DFT results

We ran DFT (LDA) on CdHgSe2 (P-4m2) and found that its average linear CTE at room temperature is 1.960 ppm/°C, its thermodynamic Grüneisen parameter γth at room temperature is 0.236, its constant-pressure heat capacity (Cp) at room temperature is 96.44 J/(mol K) and its absolute entropy at 298.15 K is 182.20 J/(mol K).
We ran DFT-PBEsol on Al3GaP4 (P-43m) and found that its average linear CTE at room temperature is 3.369 ppm/°C, its thermodynamic Grüneisen parameter γth at room temperature is 0.513, its constant-pressure heat capacity (Cp) at room temperature is 167.68 J/(mol K) and its absolute entropy at 298.15 K is 180.16 J/(mol K).
When Cu is calculated with DFT-PBEsol, the average linear CTE at room temperature is 14.26 ppm/°C, the thermodynamic Grüneisen parameter γth at room temperature is 2.039, the constant-pressure heat capacity (Cp) at room temperature is 24.25 J/(mol K) and the absolute entropy at 298.15 K is 31.28 J/(mol K). As measured, it has a linear thermal expansion coefficient of 17 10⁻⁶/K (cubic, 298 K), a Grüneisen parameter of 2.04 (at normal volume (V/V0 = 1)), a heat capacity of 24.8 J/(mol K) (fcc, 293 K) and a standard entropy of 33.2 J/(mol K) (298 K).
When diamond cubic Si (Fd-3m) is calculated with PET-OMAD-S (machine-learned potential), the average linear CTE at room temperature is 2.043 ppm/°C, the thermodynamic Grüneisen parameter γth at room temperature is 0.324, the constant-pressure heat capacity (Cp) at room temperature is 20.11 J/(mol K) and the absolute entropy at 298.15 K is 20.10 J/(mol K). Measurements on Si (Fd-3m) find a linear thermal expansion coefficient of 2.6 10⁻⁶/K (diamond cubic, 300 K), a Grüneisen parameter of 0.466 (295 K, from compiled thermal expansion), a heat capacity of 20 J/(mol K) (at STP) and a standard entropy of 18.3 J/(mol K) (298 K).
We ran DFT-PBEsol on rock-salt CaS and found that its average linear CTE at room temperature is 13.40 ppm/°C, its thermodynamic Grüneisen parameter γth at room temperature is 1.456, its constant-pressure heat capacity (Cp) at room temperature is 46.80 J/(mol K) and its absolute entropy at 298.15 K is 55.88 J/(mol K). Measurements on it find a linear thermal expansion coefficient of 17 10⁻⁶/K (rock salt, 298 K), a heat capacity of 47.4 J/(mol K) (300 K) and a standard entropy of 56.48 J/(mol K) (298 K).
We ran PET-OMAD-S (machine-learned potential) on rock-salt KBr (Fm-3m) and found that its average linear CTE at room temperature is 42.61 ppm/°C, its thermodynamic Grüneisen parameter γth at room temperature is 1.645, its constant-pressure heat capacity (Cp) at room temperature is 52.18 J/(mol K) and its absolute entropy at 298.15 K is 97.82 J/(mol K). As measured, it has a linear thermal expansion coefficient of 38.5 10⁻⁶/K (cubic, 300 K), a Grüneisen parameter of 1.49 (high-temperature limit, thermal expansion data), a heat capacity of 52.3 J/(mol K) (298 K) and a standard entropy of 96.41 J/(mol K) (B1, 298 K).
When Nb2FeRuSb2 (P-4m2) is calculated with PET-OMAD-S (machine-learned potential), the average linear CTE at room temperature is 7.894 ppm/°C, the thermodynamic Grüneisen parameter γth at room temperature is 1.881, the constant-pressure heat capacity (Cp) at room temperature is 141.12 J/(mol K) and the absolute entropy at 298.15 K is 181.32 J/(mol K).
We ran DFT-PBEsol on Ir and found that its average linear CTE at room temperature is 6.068 ppm/°C, its thermodynamic Grüneisen parameter γth at room temperature is 2.462, its constant-pressure heat capacity (Cp) at room temperature is 24.87 J/(mol K) and its absolute entropy at 298.15 K is 35.02 J/(mol K). In the lab, it shows a linear thermal expansion coefficient of 6.84 10⁻⁶/K (293 K), a Grüneisen parameter of 1.97, a heat capacity of 25 J/(mol K) (fcc) and a standard entropy of 35.5 J/(mol K) (298.15 K, evaluated compilation).
We ran PET-OMAD-S (machine-learned potential) on D022 TiAl3 and found that its average linear CTE at room temperature is 12.86 ppm/°C, its thermodynamic Grüneisen parameter γth at room temperature is 1.649, its constant-pressure heat capacity (Cp) at room temperature is 89.80 J/(mol K) and its absolute entropy at 298.15 K is 91.16 J/(mol K). In experiments on TiAl3 (I4/mmm), the linear thermal expansion coefficient is 10.65 10⁻⁶/K (293 to 1143 K), the heat capacity is 98.38 J/(mol K) (298 K) and the standard entropy is 94.6 J/(mol K) (γ, 298 K).
We ran DFT-PBE on NaCl and found that its average linear CTE at room temperature is 39.96 ppm/°C, its thermodynamic Grüneisen parameter γth at room temperature is 1.681, its constant-pressure heat capacity (Cp) at room temperature is 50.90 J/(mol K) and its absolute entropy at 298.15 K is 73.68 J/(mol K). As measured, it has a linear thermal expansion coefficient of 40.4 10⁻⁶/K (295 K, compiled room-temperature measurements), a Grüneisen parameter of 1.58 (rock salt, 295 K, from measured expansion, bulk modulus and heat capacity), a heat capacity of 49.8 J/(mol K) (rock salt, 273 K) and a standard entropy of 72.1 J/(mol K) (halite, 298.15 K).
We ran DFT-PBEsol on rock-salt YSb and found that its average linear CTE at room temperature is 10.76 ppm/°C, its thermodynamic Grüneisen parameter γth at room temperature is 1.501, its constant-pressure heat capacity (Cp) at room temperature is 49.18 J/(mol K) and its absolute entropy at 298.15 K is 77.86 J/(mol K).
We ran DFT-PBE on B1 PbSe and found that its average linear CTE at room temperature is 23.37 ppm/°C, its thermodynamic Grüneisen parameter γth at room temperature is 2.421, its constant-pressure heat capacity (Cp) at room temperature is 51.74 J/(mol K) and its absolute entropy at 298.15 K is 104.50 J/(mol K). Experiment gives PbSe (Fm-3m) a linear thermal expansion coefficient of 19.5 10⁻⁶/K (298 K), a Grüneisen parameter of 2 (powder, 298 K, thermodynamic), a heat capacity of 50.2 J/(mol K) (cubic, 298 K) and a standard entropy of 102.5 J/(mol K) (clausthalite, 298.15 K).